The electron affinity of Ar is not positive, as its atom forms no stable anion.

For Gd, the electron affinity is 0.21 eV.

In the gas phase, Cs has an electron affinity of 0.47 eV as a free atom.

Kr has no positive electron affinity: its atomic anion is unbound.

For Bi, the electron affinity is 0.94 eV.

P's electron affinity is 0.75 eV.

Tables give the electron affinity of Li as 0.62 eV.

The electron affinity of the Cu atom is 1.24 eV.

The measured electron affinity of At is 2.42 eV.

The element Dy has an electron affinity of 0.015 eV.